cubic Al1 Mo1 Ti2 in No. 225
functional: r²SCAN
lowest optical phonon at the zone centre (negative if imaginary): 178.6 cm⁻¹
mean linear thermal expansion coefficient at 300 K: 6.816 10⁻⁶/K
mean Grüneisen parameter at 300 K: 1.356
heat capacity at constant pressure at 300 K: 92.20 J/(mol K)
entropy at 298.15 K: 104.36 J/(mol K)

infinite-layer SrCuO2
functional: r²SCAN
lowest optical phonon at the zone centre (negative if imaginary): 152.2 cm⁻¹
mean linear thermal expansion coefficient at 300 K: 12.27 10⁻⁶/K
mean Grüneisen parameter at 300 K: 1.600
heat capacity at constant pressure at 300 K: 88.32 J/(mol K)
entropy at 298.15 K: 95.76 J/(mol K)

cubic C1 Pb1 Y3 in No. 221
functional: GGA-PBEsol
lowest optical phonon at the zone centre (negative if imaginary): 89.76 cm⁻¹
mean linear thermal expansion coefficient at 300 K: 8.780 10⁻⁶/K
mean Grüneisen parameter at 300 K: 1.334
heat capacity at constant pressure at 300 K: 116.60 J/(mol K)
entropy at 298.15 K: 173.60 J/(mol K)

cubic Re1 V3 in No. 225
functional: GGA-PBEsol
lowest optical phonon at the zone centre (negative if imaginary): 218.1 cm⁻¹
mean linear thermal expansion coefficient at 300 K: 6.166 10⁻⁶/K
mean Grüneisen parameter at 300 K: 1.633
heat capacity at constant pressure at 300 K: 93.08 J/(mol K)
entropy at 298.15 K: 103.72 J/(mol K)

cubic Bi2 Pd1 in No. 225
functional: PET-OMAD-S (machine-learned potential)
lowest optical phonon at the zone centre (negative if imaginary): 82.51 cm⁻¹
mean linear thermal expansion coefficient at 300 K: 15.32 10⁻⁶/K
mean Grüneisen parameter at 300 K: 2.229
heat capacity at constant pressure at 300 K: 76.02 J/(mol K)
entropy at 298.15 K: 149.55 J/(mol K)

tetragonal Al3 As2 Cu1 Se2 in No. 115
functional: PET-OMAD-S (machine-learned potential)
lowest optical phonon at the zone centre (negative if imaginary): 59.30 cm⁻¹
mean linear thermal expansion coefficient at 300 K: 6.098 10⁻⁶/K
mean Grüneisen parameter at 300 K: 0.737
heat capacity at constant pressure at 300 K: 181.44 J/(mol K)
entropy at 298.15 K: 248.96 J/(mol K)

tetragonal ordered MgS0.5Se0.5 in No. 122
functional: PET-OMAD-S (machine-learned potential)
lowest optical phonon at the zone centre (negative if imaginary): 75.97 cm⁻¹
mean linear thermal expansion coefficient at 300 K: 4.770 10⁻⁶/K
mean Grüneisen parameter at 300 K: 0.462
heat capacity at constant pressure at 300 K: 45.24 J/(mol K)
entropy at 298.15 K: 61.34 J/(mol K)

tetragonal ordered ZnS0.25Se0.75 in No. 115
functional: PET-OMAD-S (machine-learned potential)
lowest optical phonon at the zone centre (negative if imaginary): 60.03 cm⁻¹
mean linear thermal expansion coefficient at 300 K: 7.255 10⁻⁶/K
mean Grüneisen parameter at 300 K: 0.786
heat capacity at constant pressure at 300 K: 47.04 J/(mol K)
entropy at 298.15 K: 69.14 J/(mol K)

tetragonal La1 N1 Ni1 Si1 in No. 129
functional: r²SCAN
lowest optical phonon at the zone centre (negative if imaginary): 110.6 cm⁻¹
mean linear thermal expansion coefficient at 300 K: 8.508 10⁻⁶/K
mean Grüneisen parameter at 300 K: 1.605
heat capacity at constant pressure at 300 K: 86.84 J/(mol K)
entropy at 298.15 K: 98.40 J/(mol K)

Heusler HfRu2Sn in No. 225
functional: r²SCAN
lowest optical phonon at the zone centre (negative if imaginary): 162.3 cm⁻¹
mean linear thermal expansion coefficient at 300 K: 6.633 10⁻⁶/K
mean Grüneisen parameter at 300 K: 1.830
heat capacity at constant pressure at 300 K: 95.40 J/(mol K)
entropy at 298.15 K: 127.36 J/(mol K)

trigonal magnesium germanium nitride (MgGeN2) in No. 156
functional: r²SCAN
lowest optical phonon at the zone centre (negative if imaginary): 164.6 cm⁻¹
mean linear thermal expansion coefficient at 300 K: 4.938 10⁻⁶/K
thermal expansion coefficient across the c axis at 300 K: 5.497 10⁻⁶/K
thermal expansion coefficient along the c axis at 300 K: 3.819 10⁻⁶/K
mean Grüneisen parameter at 300 K: 0.899
heat capacity at constant pressure at 300 K: 69.36 J/(mol K)

orthorhombic As1 Be1 Ge1 P1 in No. 24
functional: GGA-PBEsol
lowest optical phonon at the zone centre (negative if imaginary): 111.6 cm⁻¹
mean linear thermal expansion coefficient at 300 K: 4.949 10⁻⁶/K
mean Grüneisen parameter at 300 K: 0.661
heat capacity at constant pressure at 300 K: 82.36 J/(mol K)
entropy at 298.15 K: 93.40 J/(mol K)

CaCl2 in Fm-3m
functional: r²SCAN
lowest optical phonon at the zone centre (negative if imaginary): 161.2 cm⁻¹
mean Grüneisen parameter at 300 K: 2.081
heat capacity at constant pressure at 300 K: 74.52 J/(mol K)
entropy at 298.15 K: 105.18 J/(mol K)
observed: CaCl2 (Pnnm): heat capacity = 72.63 J/(mol K) (298 K), standard entropy = 108.4 J/(mol K) (298.15 K, evaluated compilation)

Mg2Ge in Pnma
functional: r²SCAN
lowest optical phonon at the zone centre (negative if imaginary): 55.91 cm⁻¹
mean linear thermal expansion coefficient at 300 K: 19.46 10⁻⁶/K
mean Grüneisen parameter at 300 K: 1.726
heat capacity at constant pressure at 300 K: 72.24 J/(mol K)
entropy at 298.15 K: 95.37 J/(mol K)
observed: Mg2Ge (Fm-3m): linear thermal expansion coefficient = 15 10⁻⁶/K (300 K, quoted from Chung et al.), Grüneisen parameter = 1.38 (high-temperature value, thermal expansion), heat capacity = 16.62 cal/(mol K) (298 K), standard entropy = 86.7 J/(mol K) (298 K)

tetragonal Al3 Ni2 Ru1 in No. 123
functional: PET-OMAD-S (machine-learned potential)
lowest optical phonon at the zone centre (negative if imaginary): 130.8 cm⁻¹
mean linear thermal expansion coefficient at 300 K: 10.72 10⁻⁶/K
thermal expansion coefficient across the c axis at 300 K: 10.21 10⁻⁶/K
thermal expansion coefficient along the c axis at 300 K: 11.73 10⁻⁶/K
mean Grüneisen parameter at 300 K: 1.827
heat capacity at constant pressure at 300 K: 135.24 J/(mol K)

BaPdP in P63/mmc
functional: r²SCAN
lowest optical phonon at the zone centre (negative if imaginary): 65.15 cm⁻¹
mean linear thermal expansion coefficient at 300 K: 11.52 10⁻⁶/K
thermal expansion coefficient across the c axis at 300 K: 9.052 10⁻⁶/K
thermal expansion coefficient along the c axis at 300 K: 16.44 10⁻⁶/K
mean Grüneisen parameter at 300 K: 1.505
heat capacity at constant pressure at 300 K: 73.74 J/(mol K)